First-principles data

compound	symmetry	functional	result	lab value
AgGa2SbTe2	I-4m2, no. 119	DFT (PBEsol)	lowest optical phonon at the zone centre (negative if imaginary) 32.80 cm⁻¹	-
Ca3OSi	I41/a, no. 88	HSE06 hybrid DFT	computed least direct gap 0.29 eV	Ca3OSi (Pnma): band gap 0.87 eV (powder, diffuse reflectance)
GeKPrSe4	P21, no. 4	r²SCAN+rVV10 and r²SCAN	elastic constant (C46) 0.2 GPa	-
HfP2Ti	P63mc, no. 186	r2SCAN meta-GGA	states at the Fermi level per eV per atom of its element (Hf 5d) 0.39; states at the Fermi level per eV per atom of its element (Ti 3d) 0.80; states at the Fermi level per eV per atom of its element (P 3p) 0.041	-
GdVO4	I41/a	r2SCAN meta-GGA	Neel temperature 2.2 K; mean field temperature 3.6 K; Curie Weiss temperature -4.5 K; magnon bandwidth 0.29 meV; fastest magnon speed 0.12 km/s; slowest magnon speed 0.07 km/s	GdVO4 (I41/amd): Néel temperature 2.427 K (from critical power-law fit, magnetoelectric susceptibility)
CrMgO12P3Ti	R3c, no. 161	r²SCAN+U	electron density of states mass 17 m_e; effective density of conduction states at 300 K 1.7e+21 per cm³; distance to the next conduction band of its spin 0.00 eV; distance to the conduction bottom of the other spin 0.02 eV; hole mass 6.9 m_e; hole density of states mass 6.8 m_e	-
B2CuO6Sn	P-1, no. 2	HSE06 hybrid DFT	computed least direct gap 4.10 eV; computed band gap with spin-orbit coupling 4.05 eV	-
BaI4Li2	I-42d, no. 122	r²SCAN+rVV10	field gradient Vzz (Li) -0.055 ×10²¹ V/m²; field gradient's asymmetry (Li) 0.80; quadrupole coupling size (Li) 0.053 MHz; highest NQR line (Li) 0.029 MHz; field gradient Vzz (Ba) 5.63 ×10²¹ V/m²; field gradient's asymmetry (Ba) 0.00	-